DFT results

When MoTa2N5 (space group Pnma) is calculated with r2SCAN, the magnetic moment per atom is 0.00 μB/atom.
When layered perovskite RuSr2O4 is calculated with r2SCAN, the magnetic moment per atom is 0.29 μB/atom.
When Mn2Ni3Cu (space group P4/mmm) is calculated with LDA, the magnetic moment per atom is 0.00 μB/atom.
We ran r2SCAN+rVV10 on BiAg8Te6 (space group R-3) and found that its magnetic moment per atom is 0.00 μB/atom.
Experimentally, unstrained Fe3Si (Fm-3m) has a net moment of 1.2 μB/atom (roughly). When D03 Fe3Si (+2.4% [001] uniaxial strain, lateral dimensions fixed) is calculated with LDA (VWN), the magnetic moment per atom is 1.15 μB/atom.
When Ru2MnV (space group P4/mmm) is calculated with optB88-vdW+SOC, the magnetic moment per atom is 0.89 μB/atom.
We ran r2SCAN on Al11FeLa (space group C2/m) and found that its magnetic moment per atom is 0.00 μB/atom.
When Ga2Mg3Y (space group P6/mmm) is calculated with r2SCAN, the magnetic moment per atom is 0.00 μB/atom.
When CuSe2O5 (space group Pbcn) is calculated with r2SCAN, the magnetic moment per atom is 0.00 μB/atom.
We ran HSE06 on NaAl(CO3)2 (space group R-3) and found that its magnetic moment per atom is 0.00 μB/atom.
When A15 AlV3 is calculated with vdW-DF-C09, the magnetic moment per atom is 0.00 μB/atom.
When Ni8Co4Fe (space group C2/m) (pressurized to 8 GPa) is calculated with BEEF-vdW, the magnetic moment per atom is 1.08 μB/atom.